Calculated properties

formula  symmetry  system  theory  result  lab value
MgNi₈  I4/mmm, No. 139  double counting: fixed, kelvin: 600  PBEsol+DMFT at 600 K with a fixed double counting, paramagnetic  paramagnet's gap by DMFT 0.0 eV; mass enhancement by DMFT 2.0; electronic heat capacity coefficient γ by DMFT, per formula unit 101.6 mJ/(mol K²); paramagnet's largest lasting local moment along one axis by DMFT 0.3 μB; largest instantaneous local moment along one axis by DMFT 1.02 μB  -
3R-AgCrO₂  -  -  G0W0@HSE06  least direct gap within one spin by G0W0 from HSE06 3.84 eV; splitting of the conduction edge between the spins by G0W0 from HSE06 0.00 eV; band gap by G0W0 from HSE06 3.43 eV; splitting of the valence edge between the spins by G0W0 from HSE06 0.00 eV  band gap 1.68 eV
K2TlAsS3  Cm  -  at 0 K, r2SCAN  largest clamped Pockels coefficient r 10.37 pm/V; largest clamped n³r 110.8 pm/V; largest clamped n³r over the permittivity along the field 10.94 pm/V  -
Rb₅GdO₄  Pmmn, No. 59  -  r²SCAN  volume 25 Å³ per atom  -
AcFeMoO6  P4/nmm  -  r2SCAN+U  net moment 0.0 μB per atom  -
PtInGa  F-43m, No. 216  -  r2SCAN+rVV10  energy above competing phases 61 meV/atom; states at Fermi level 0.36 per eV per atom  -
SnBrF  Pnma  -  r2SCAN+rVV10  net moment 0.0 μB per atom  -
SrCu₂O₂  I4₁/amd, No. 141  -0.8% biaxial strain in the (001) plane  GGA-PBE  lattice constant a 5.507 Å; lattice constant c 9.919 Å; density 5.447 g/cm³; mean distance to the nearest neighbour 1.981 Å; shortest distance from Cu to its first shell of neighbours 1.858 Å; longest distance from Cu to its first shell of neighbours 1.858 Å  unstrained SrCu2O2 (I41/amd): a = 5.469, c = 9.826 Å (powder), density 5.51 g/cm³ (single crystal, direct density measurement)
RuO2  P42/mnm  +2.25% uniaxial strain along [110]  SevenNet-0 (machine-learned potential)  volume 11 Å³ per atom  unstrained RuO2 (P42/mnm): volume 10.45 Å³/atom (diffraction)
Al₃VO₆  C2, No. 5  -  r2SCAN+U  bulk modulus 246 GPa  -
LiFeS₂  P1, No. 1  -  r2SCAN+rVV10  volume 20 Å³ per atom  -
ordered Cs₁.₅Rb₀.₅Te₃  Pm, No. 6  -  HSE06  theoretical band gap 1.4 eV  -
Pb4ZrTi3O12  I4mm  temperature: 300, bands: hse06, carriers: holes, doping: 19  r2SCAN's bands fitted to HSE06's (with spin-orbit coupling)  band gap of the bands used, in HSE06 with spin-orbit coupling 3.25 eV  -
Co2SnSe4  Pmn21  -  r²SCAN  largest atomic moment 2.26 μB; magnetisation 0.00 T; lead of parallel spins over the best other order -121 meV per magnetic atom  -
CuAl₂PN₄  P-42m, No. 111  -  HSEsol  volume 10 Å³ per atom  -
TcMn₆Ir₆  I4/mmm, No. 139  -  r²SCAN  net moment 0.0 μB per atom  -